DFT results

| Compound | Space group | Case | Functional | Remark | Result | experiment |
|---|---|---|---|---|---|---|
| T′-Nd2CuO4 | I4/mmm | - | DFT (r2SCAN) | - | m*_DOS (electrons) 2.4 m₀; CB effective density of states at 300 K 9.4e+19 cm⁻³; spacing of the two lowest conduction bands in the spin channel of the CBM 4.52 eV; hole effective mass 0.52 m₀; effective hole mass for density of states calculations 2.6 m₀; VB effective density of states at 300 K 1.1e+20 cm⁻³ | - |
| Pt2PdIn | P4/mmm | - | PBEsol + SOC | - | λ 0.32; Σλ_ν/λ for the three lowest phonon branches (ν = 1–3) 46 %; critical temperature for superconductivity 0.00 K; anisotropic superconducting transition temperature 0.00 K; renormalized Sommerfeld coefficient γ0(1 + λep) 9.7 mJ/(K² mol of formula units); total density of states at EF (spin up + spin down) 0.78 per eV per atom | - |
| β-MoTe2(001)/hexagonal K3Sb(0001) interface | - | - | r2SCAN+rVV10 | - | d_min (film–substrate) 3.48 angstrom; interface dipole barrier 2.33 eV | - |
| In2Al3GaAs4P2 | Cm | at 3 GPa | hybrid DFT (HSE06) | - | lattice parameter along the a axis 20.94 angstrom; unit cell dimension b 4.010 angstrom; unit cell dimension c 6.943 angstrom; crystallographic density Dx 4.478 g/cm3; ⟨dNN⟩ 2.435 angstrom; minimum first-shell coordination distance d_min of P 2.412 angstrom | - |
| ScNiRuZn | F-43m | - | DFT (r2SCAN) | - | unscreened free-electron (Drude) plasma energy 5.02 eV; lowest plasmon energy 14.18 eV; −Re(ε)/Im(ε) at a wavelength of 633 nm 0.10; solar energy absorption of an opaque layer 41 %; daylight transmission at 10 nm thickness 27 %; average interband contribution to Im(ε) in the 800–2500 nm range 32 | - |
| CsPdTe | C2/m | - | DFT (r2SCAN) | - | crystallographic density Dx 5.52 g/cm3; ΔE vs. competing phases -8 meV atom⁻¹; E_coh 3.18 eV per atom; DOS(EF) 0.28 per eV per atom | - |
| Al4N2AsSb | Pmm2 | - | DFT (PBEsol) | - | bulk modulus B 99 GPa | - |
| ScRh3B4 | P63/m | - | DFT (r2SCAN) | - | 3d orbital population per Sc atom (occupied states) 1.8; scandium 3d band centre (filled states only, Fermi level at zero) -3.33 eV; 4d orbital population per Rh atom (occupied states) 8.1; rhodium 4d band centre (filled states only, Fermi level at zero) -3.59 eV; 2p orbital population per B atom (occupied states) 2.5; boron 2p band centre (filled states only, Fermi level at zero) -4.85 eV | - |
| Zn2Si2SbAs3 | C2 | Cr on Si's site | the study of a defect (r2SCAN, against HSE06's band edges) | - | defect formation energy for a midgap Fermi level, minimized over the allowed atomic chemical potentials 1.58 eV; ΔHf of the defect at EF = E_VBM + Eg/2 on its energetically preferred site, in its most favorable growth limit 1.58 eV | - |
| Sc3Pt2Si4 | C2/m | - | DFT (r2SCAN) | - | 3d orbital population per Sc atom (occupied states) 1.9; scandium 3d band centre (filled states only, Fermi level at zero) -2.41 eV; 5d orbital population per Pt atom (occupied states) 9.0; platinum 5d band centre (filled states only, Fermi level at zero) -4.49 eV; 3p orbital population per Si atom (occupied states) 3.1; silicon 3p band centre (filled states only, Fermi level at zero) -3.94 eV | - |
| AuAlSeTe | I212121 | - | hybrid DFT (HSE06) | - | calculated bandgap 1.18 eV | - |
| LaZnGe2Si | I4mm | - | DFT (r2SCAN) | - | product of resistivity and electron mean free path along the c direction 67.33 10⁻¹⁶ Ω m² | - |
| Ca5Sn2As6 | Pbam | Li on Ca's site, site 4g at 0.12 0.24 0, in the growth that favours it most | r2SCAN+rVV10 with HSE06 band edges | - | E_form at the VBM (q = 0) 0.61 eV; E_form at the VBM (q = -1) 0.63 eV | - |
| LaRuRhGa2 | I-4m2 | - | DFT (r2SCAN) | - | TCR at 300 K 0.35 % per K; resistivity ρ at T = 77 K 10 micro-ohm cm; 300 K resistivity of a 8 nm line along the most conductive of the three axes 79 micro-ohm cm; current-weighted electron mean free path at 300 K 8.3 nm; τ_Drude (300 K) 15 fs; Wiedemann–Franz estimate of κe at T = 300 K 14 W m⁻¹ K⁻¹ | - |
| LaZn/3C-SiC(110) | - | - | DFT (r2SCAN) | - | interface energy 1.51 J/m² | - |
| RbLiBr2 | Immm | - | DFT (r2SCAN) | - | mean atomic volume 31.5 Å3/atom | RbLiBr2 (Cmcm): volume = 31.56 Å³/atom (diffraction) |
| IOF3 | P212121 | - | r2SCAN+rVV10 | - | average QTAIM charge of I 3.06 e; average QTAIM charge of O -1.08 e; average QTAIM charge of F -0.66 e | - |
| D022 TaPd3 | I4/mmm | - | DFT (PBEsol) | - | in-plane ρλ product 14.02 10⁻¹⁶ Ω m²; product of resistivity and electron mean free path along the c direction 17.07 10⁻¹⁶ Ω m² | - |
| monoclinic hafnium oxide | P21/c | defect pair of barium replacing hafnium and lutetium replacing hafnium | hybrid DFT (HSE06) | - | binding energy of the complex for Ba_{Hf} (q = -2) + Lu_{Hf} (q = -1) -> (Ba_{Hf}–Lu_{Hf}) (q = -3) (energy released on pairing) -0.32 eV | - |
| Cm(CO3)F | P-62m | - | DFT (r2SCAN) | - | maximum integrated spin magnetization within an atomic sphere 6.42 Bohr magnetons | - |
| Mg8RuGa2 | C2/m | - | DFT (r2SCAN) | - | Ru 4d projected DOS at the Fermi level (states/eV per Ru atom) 0.89; Ga 4s projected DOS at the Fermi level (states/eV per Ga atom) 0.036; Ga 4p projected DOS at the Fermi level (states/eV per Ga atom) 0.85 | - |
| lithium nickel silicate | Pc | - | r2SCAN+U | - | magnetization M 0.00 Bohr magnetons per atom | - |
| KTl2RuBr6 | R-3 | - | hybrid DFT (HSE06) | - | largest magnitude of the magnetisation integrated over one Ru-centred atomic sphere 0.80 Bohr magnetons | - |
| ZnInGaO4 | R3m | Ba on In's site | r2SCAN with HSE06 band edges | further charges may be stable | 0–0 transition energy for electron capture starting from charge state 0 2.28 eV; relaxation energy E_rel (electron capture, initial charge 0) 0.73 eV; average phonon energy for electron capture in charge state 0 47 meV; Huang–Rhys factor S (lower bound, electron capture, q = 0) 15.8; classical NMP barrier (e⁻ capture, initial charge state 0) 0.82 eV; luminescence band maximum for radiative capture of an electron by the defect with charge 0 1.55 eV | - |